DFT results

## Pt₃Sc₇ (P6₃mc, hexagonal)
r2SCAN meta-GGA results
highest magnetic moment on any atom: 0.32 Bohr magnetons
μ_0M_s: 0.15 T
magnitude of the spin polarisation of the Fermi-level density of states: 32 %
energy change from FM to the most stable non-FM ordering: 15 meV per magnetic atom

## Hg₂SO₄ (C2, monoclinic)
r²SCAN+rVV10 results
volumetric mass density: 7.26 g cm⁻³
energy relative to competing phases: 42 meV atom⁻¹
cohesive energy of the solid: 3.32 eV/atom

## SnTh₃C (Pm3̄m, cubic)
r2SCAN meta-GGA results
calculated energy gap: 0.0 eV

## RuCrBa₂O₆ (Fm3̄m, cubic), start: r²SCAN
G0W0@r²SCAN results
Eg (G0W0/r2SCAN): 1.35 eV
G0W0/r2SCAN lowest spin-allowed direct bandgap: 1.42 eV
CBM spin splitting (G0W0, r²SCAN starting point): 1.02 eV
spin splitting ΔE_VBM (G₀W₀/r²SCAN): 0.36 eV

## AgCu₃O₂ (R3̄m, rhombohedral)
PET-OMAD-S (machine-learned potential) results
remark: doubtful: the cell and its end members may not have kept one structure
ΔE_mix vs. Pn3̄m Cu₂O and Pn3̄m Ag₂O: -34.49 meV atom⁻¹

## arsenic-doped CdTe (10^19.2 cm⁻³) codoped with chlorine (10^18.8 cm⁻³) and grown at T = 1000 °C with anion share 0.3
HSE (33% exact exchange) defect energies in mass action results
log10 of the hole concentration in cm⁻³: 18.27
common logarithm of the solubility per cubic centimeter: 19.34
dopant chemical potential relative to saturation: -0.0745 eV

## AgFe2VO6 (I212121)
DFT (PBE) results
ΔHf: -1.5 eV/atom

## WSSe (P-3m1), +1.2% biaxial strain in the (0001) plane
PBE+D3(BJ) results
calculated energy gap: 0.7 eV
experiment: WSSe (P3m1): optical gap 1.89 eV (film, 1 layer, 4 K, reflectance contrast and photoluminescence)

## AlNiAc₂O₆ (I4/mmm, tetragonal), double counting: following, kelvin: 600
PBEsol+DMFT at 600 K, paramagnetic results
paramagnetic bandgap Eg calculated with DMFT: 0.0 eV
largest persistent on-site moment along one axis in the paramagnetic DMFT solution: 1.0 Bohr magnetons
max. local √⟨m_z²⟩ (DMFT): 1.36 Bohr magnetons

## wurtzite-derived MoZn₃N₄
r2SCAN meta-GGA results
a: 6.506 angstrom
b lattice parameter: 5.631 angstrom
cell length c: 5.304 angstrom
volumetric mass density: 5.950 g cm⁻³
average nearest-neighbor distance ⟨dNN⟩: 1.925 angstrom
average bond length from Mo to its 4 closest atoms: 1.869 angstrom
experiment: a = 6.549, b = 5.673, c = 5.311 Å (295 K, diffraction, on the paper's own axes)

## In4SbP3 (P-43m)
DFT (PBEsol) results
ΔHf: -0.1 eV/atom

## Sc₂BC₂ (I4/mmm, tetragonal)
DFT (PBEsol) results
ΔHf: -0.6 eV/atom

## Sc2TcAl (Fm-3m)
DFT (PBE) results
volumetric mass density: 4.92 g cm⁻³
energy relative to competing phases: 7 meV atom⁻¹
cohesive energy of the solid: 5.00 eV/atom
total DOS at the Fermi energy: 0.54 per eV per atom

## Cs4Cl3F (Pm-3m)
DFT-LDA results
remark: doubtful: the cell and its end members may not have kept one structure
ΔE_mix vs. Fm3̄m CsF and Fm3̄m CsCl: 73.32 meV atom⁻¹

## GaMgTh (P6̄2m, hexagonal)
r2SCAN meta-GGA results
calculated energy gap: 0.0 eV

## NiCSe (P2₁3, cubic), spin polarisation off
DFT (PBE) results
B0: 150 GPa

## Tl2Mg3Te4 (P42/nnm)
r²SCAN+rVV10 results
mean atomic volume: 33 Å³ per atom

## GaCuSr₂ (R3m, rhombohedral)
r2SCAN meta-GGA results
ΔHf: -0.3 eV/atom

## rock-salt BaSe, under 3 GPa pressure
optB88-vdW results
calculated smallest direct gap: 2.186 eV
experiment: BaSe (NaCl type, Fm-3m) at ambient pressure: smallest direct gap 3.66 eV (single crystal, 2 K, direct gap at X point)

## K3Na2AlO4 (P1)
r2SCAN meta-GGA results
mean atomic volume: 16 Å³ per atom

## ZrCoSn (P-62m)
r²SCAN+rVV10 results
volumetric mass density: 8.52 g cm⁻³
energy relative to competing phases: 21 meV atom⁻¹
cohesive energy of the solid: 5.29 eV/atom
total DOS at the Fermi energy: 0.22 per eV per atom

## CrSe (P4/nmm, tetragonal)
DFT (PBEsol) results
remark: the magnetic order is undecided
highest magnetic moment on any atom: 0.36 Bohr magnetons
μ_0M_s: 0.11 T
magnitude of the spin polarisation of the Fermi-level density of states: 71 %
energy change from FM to the most stable non-FM ordering: 0.0 meV per magnetic atom
experiment: CrSe (phase not stated): ordered moment 2.9 μB (for Cr, in the basal plane, only the component perpendicular to c; non-collinear umbrella structure, total moment is larger, neutron diffraction)

## ZnPtCd₂ (P4/mmm, tetragonal), -2.4% (001) biaxial strain
DFT (PBE) results
calculated energy gap: 0.0 eV

## Mo, shear strain of +4.5% between the [001] and [110] directions
DFT (PBE) results
D(E) averaged from about 0.2 eV below to about 0.2 eV above EF: 0.634 states/eV per atom
Fermi velocity averaged over the Fermi surface: 7.741 10⁵ m/s
directionally averaged bare plasma frequency: 8.523 eV
product of resistivity and electron mean free path, averaged over directions: 6.096 10⁻¹⁶ Ω m²
shear stress: 4.773 GPa
experiment: Mo (Im-3m): product of resistivity and mean free path 6.2 10⁻¹⁶ Ω m² (film, 295 K, by Fuchs' model, Fuchs-Sondheimer fit of resistivity against thickness); unstrained Mo (Im-3m): plasma energy 7.5 eV